Calculated properties

r²SCAN+rVV10 run on C₈H₁₂Cl₂O₄ [P2₁/c, monoclinic] finished: distance to the convex hull = 205 meV per atom, cohesive energy Ec = 4.43 eV/atom, ρ_calc = 1.59 g/cm3
r2SCAN run on Sc₅Si₂Te₂ [Cmcm, orthorhombic] finished: shear modulus = 40 GPa, Young's modulus (Y) = 100 GPa
r2SCAN run on MgInZr8Ag2 [I4/mmm] finished: lowest optical-branch frequency at the BZ center (negative for an imaginary mode) = 76.83 cm⁻¹
HSE06 run on Li₂GeS₃ (lithium metathiogermanate) [Cmc2₁, orthorhombic] finished: calculated band-gap energy = 3.41 eV
optB86b-vdW run on pyrite-type palladium diselenide, +1.5% biaxial strain in the (001) plane finished: V/N = 20.3 Å³/atom; vs experimental value: unstrained PdSe2 (Pbca): volume = 21.20 Å³/atom (diffraction)
r2SCAN run on SnPd₂ [P6₃/mmc, hexagonal] finished: ΔHf = -0.50 eV/atom
r2SCAN run on RuNa₂SbO₆ [R3̄, rhombohedral] finished: ρ_calc = 4.81 g/cm3, formation energy with respect to competing phases = 1 meV per atom, cohesive energy Ec = 4.40 eV/atom
r2SCAN run on AuLaSr₂ [Amm2, orthorhombic] finished: ΔHf = -0.37 eV/atom
r2SCAN run on Be₄Cu₃Pt(001) surface [I4/mmm, tetragonal] finished: surface energy = 1.83 J/m2
r²SCAN + spin-orbit coupling run on Mn₂Y₂GeSiC [Cm, monoclinic] finished: magnetocrystalline anisotropy constant = 0.086 MJ/m³, magnetic anisotropy ΔE = 0.032 meV per magnetic atom
r²SCAN+rVV10 run on CsLiSe [P4/nmm] finished: distance to the convex hull = 0.0 meV per atom, cohesive energy Ec = 3.11 eV/atom, ρ_calc = 4.28 g/cm3
r²SCAN+rVV10 run on Bi3InSe6 [P21/m] finished: calculated band-gap energy = 0.91 eV; vs experimental value: Bi1.5In0.5Se3 (alloy, R-3m): band gap = 0.6 eV (film, optical)